{"compound": "rhombohedral RbTmO2", "space_group": "R-3m, no. 166", "system": "vanadium at the Tm position", "method": "DD-RSH-CAM", "remark": "4f levels left out", "(+2/+1) double donor level above the valence band [eV]": 1.68, "(+2/+1) double donor level below the conduction band [eV]": 5.12, "(0/-1) acceptor level above the valence band [eV]": 5.13}
{"compound": "tetragonal Sr2Ca2Bi2O", "space_group": "I4/mmm, no. 139", "method": "HSE06 + SOC", "Seebeck coefficient S (undoped, DOS scattering, 600 K) [μV K⁻¹]": -245, "Seebeck coefficient S (undoped, DOS scattering, 900 K) [μV K⁻¹]": -191}
{"compound": "triclinic C12H12CuN2O8", "space_group": "P-1, no. 2", "method": "hybrid DFT (HSE06)", "highest Cu on-site moment magnitude within atom-centered spheres [μB]": 0.76}
{"compound": "Mo0.75W0.25Se2 on HfSe2", "method": "r²SCAN+rVV10", "interlayer binding energy [meV/Å²]": 15.6, "van der Waals gap [Å]": 3.49, "interfacial dipole [eV]": -0.0502}
{"compound": "cubic Mg3WO6", "space_group": "Pa-3, no. 205", "method": "DFT (r2SCAN)", "effective mass of electrons [mₑ]": 10.00}
{"compound": "triclinic OsBr3Cl2", "space_group": "P-1, no. 2", "method": "hybrid DFT (HSE06)", "calculated min. direct gap [eV]": 1.49}
{"compound": "antiperovskite ZnCo3N", "method": "DFT (r2SCAN)", "cell length a [Å]": 3.721, "ρ_calc [g cm⁻³]": 8.259, "average nearest-neighbor distance ⟨dNN⟩ [Å]": 2.014, "average distance from Co to its 2 nearest neighbors [Å]": 1.860, "average distance from Zn to its 2 nearest neighbors [Å]": 2.631, "experimental value": "a = 3.764 Å"}
{"compound": "orthorhombic Ti3O", "space_group": "Cmcm, no. 63", "method": "hybrid DFT (HSE06)", "mean atomic volume [Å3/atom]": 14.4, "experimental value": "Ti3O (P-31c): volume = 13.72 Å³/atom (diffraction)"}
{"compound": "triclinic FeSi4P4", "space_group": "P1, no. 1", "system": "C at the P position, under growth conditions most conducive to the defect, on the 1a site at (0.76, 0.64, 0.56)", "method": "r²SCAN with HSE06 band edges", "remark": "further charges may be stable", "energy of defect formation with the Fermi level at the gap centre [eV]": 1.50}
{"compound": "PdCu deposited on CdSe(0001)", "method": "DFT (r2SCAN)", "interface energy per unit area [J/m²]": 0.52}
{"compound": "monoclinic RuSi15C16(021) surface", "space_group": "Cm, no. 8", "method": "DFT (r2SCAN)", "surface formation energy [J/m²]": 2.65}
{"compound": "rhombohedral MgHg2Zn2Te5", "space_group": "R3m, no. 160", "method": "PET-OMat-S (machine-learned potential)", "C44 [GPa]": 13.31, "Poisson's ratio (Hill)": 0.318, "longitudinal wave velocity of the polycrystalline aggregate [km s⁻¹]": 3.084, "vt (polycrystal) [km s⁻¹]": 1.595, "Debye temperature from elastic constants [K]": 165.0}
{"compound": "monoclinic Sr2CeNpP4", "space_group": "P2/m, no. 10", "method": "hybrid DFT (HSE06)", "calculated min. direct gap [eV]": 0.93}
{"compound": "monoclinic Sc3HfZr", "space_group": "C2/m, no. 12", "method": "DFT (r2SCAN)", "46 component of the elastic stiffness tensor in Voigt notation [GPa]": 4.5}
{"compound": "cubic LiTl2FeF6", "space_group": "Fm-3m, no. 225", "system": "neutral F self-interstitial, supercell of 30 atoms", "method": "PBEsol+U", "remark": "doubtful", "calculated width of the largest electronic gap close to EF [eV]": 0.824}
{"compound": "rhombohedral Y3Fe7Ga2", "space_group": "R-3m, no. 166", "method": "r²SCAN + SOC", "spin magnetization μ₀M [T]": 0.82}
{"compound": "monoclinic RbNaTiO3", "space_group": "C2/c, no. 15", "method": "DFT (r2SCAN)", "energy above hull (E_hull) [meV atom⁻¹]": 0.0, "cohesive energy Ec [eV atom⁻¹]": 5.17, "ρ_calc [g cm⁻³]": 3.80}
{"compound": "CuIn5Te8", "space_group": "P-42m", "method": "r²SCAN+rVV10", "11 component of the elastic stiffness tensor in Voigt notation [GPa]": 43.4, "12 component of the elastic stiffness tensor in Voigt notation [GPa]": 25.0, "13 component of the elastic stiffness tensor in Voigt notation [GPa]": 24.1, "33 component of the elastic stiffness tensor in Voigt notation [GPa]": 45.0, "44 component of the elastic stiffness tensor in Voigt notation [GPa]": 22.1, "66 component of the elastic stiffness tensor in Voigt notation [GPa]": 23.8}
{"compound": "TaNb3CN", "space_group": "Imm2", "method": "PET-OMAD-S (machine-learned potential)", "min. optical phonon freq. at Γ (imag. as negative) [cm-1]": 132.1}
{"compound": "orthorhombic Ga3AlAs2Bi2", "space_group": "Cmm2, no. 35", "method": "DFT (PBEsol)", "mean atomic volume [Å3/atom]": 27.0}
{"compound": "Pb3Bi2Se2S4", "space_group": "R-3m", "method": "r²SCAN+rVV10", "energy above hull (E_hull) [meV atom⁻¹]": 5, "cohesive energy Ec [eV atom⁻¹]": 3.49, "ρ_calc [g cm⁻³]": 7.40, "E_form (SOC) [eV atom⁻¹]": -0.455}
{"compound": "tetragonal LaAg2Al2", "space_group": "I4/mmm, no. 139", "system": "+1.5% equibiaxial strain in (110)", "method": "hybrid DFT (HSE06)", "near-Fermi-level density of states (DOS, window half-width ≈ 0.2 eV) [states/eV per atom]": 0.470, "strain energy Es [meV atom⁻¹]": 3.489, "mean in-plane stress σ∥ (positive = tensile) [GPa]": 1.614}
{"compound": "Ti3Cu4Sn4", "space_group": "I-42m", "method": "DFT (r2SCAN)", "mean atomic volume [Å3/atom]": 19.4}
{"compound": "monoclinic Cd3Zn3SeTe5", "space_group": "P2/m, no. 10", "method": "DFT (r2SCAN)", "d_min(Zn–first shell) [Å]": 2.675, "maximum distance from Zn to its first-shell neighbors [Å]": 3.236}